Computed values

Q: What does hybrid DFT (HSE06) give for BaMn2As2 (I4/mmm) (on the r2SCAN structure)?
A: The theoretical E$_{g}$ is 1.05 eV.
Experimentally, it has a band gap of 0.86 eV (single crystal, infrared transmission).